Computed values

According to DFT (r2SCAN), BaAgInGe2 (I-4m2) has a quadrupole coupling size (Ge) of 39.6 MHz and a highest NQR line (Ge) of 6.47 MHz.

At the DFT (r2SCAN) level, Ca3YIn2 (Pmc2_1) shows a plasma frequency of 1.83 eV, a rms Fermi velocity of 2.28 ×10⁵ m/s, a resistivity times mean free path of 35.9 ×10⁻¹⁶ Ω m², a lowest plasma frequency of 1.43 eV, a highest plasma frequency of 2.33 eV and a resistivity times mean free path along best axis of 24.6 ×10⁻¹⁶ Ω m².

According to r2SCAN+U, Ca2TaMoO6 (C2/m) has an energy above hull of 0.0 meV/atom, a density of 6.07 g/cm³ and a formation energy with spin-orbit coupling of -3.071 eV/atom.

According to optB88-vdW, the (100) surface of Rb5H3Cl2 (C2/m) (12.5 Å film) (remark: doubtful: it includes the strain energy of another functional's geometry) has a surface energy of 0.4 J/m².

At the DFT (r2SCAN) level, PrRh4B4 (P4_2/nmc) shows an energy of formation of -0.6 eV per atom.

When YTaO4 (P2/c) is measured, the volume is 12.25 Å³/atom (diffraction). At the MACE-MPA-0 (machine-learned potential) level, M-yttrium orthotantalate shows a volume of 13 Å³ per atom.

According to r2SCAN+rVV10, SnGeSeS (R3m) has an energy of formation of -0.3 eV per atom.

At the r2SCAN+rVV10 level, Ag2CdPdCl6 (P1) shows a calculated least direct gap of 1.30 eV.

At the DFT (PBEsol) level, ReCo3 (P6_3/mmc) (remark: without LO-TO splitting) shows a top optical phonon of 285 cm⁻¹.

At the r2SCAN+rVV10 with HSE06 band edges level, a F substitutional on S in AgScP2S6 (P-31c) (under the most favorable growth conditions for the defect) shows a formation energy with Fermi level in mid gap of 1.46 eV.

According to r2SCAN+rVV10, CsSrVSe4 (P2_1/m) has a mean electron mass of 2.10 electron masses.

According to DFT (r2SCAN), Ba3Rh2In4 (C2/m) has an elastic constant (C44) of 15.6 GPa, an elastic constant (C55) of 11.2 GPa, an elastic constant (C66) of 14.7 GPa, an elastic constant (C15) of 4.0 GPa, an elastic constant (C25) of 4.4 GPa and an elastic constant (C35) of 4.1 GPa.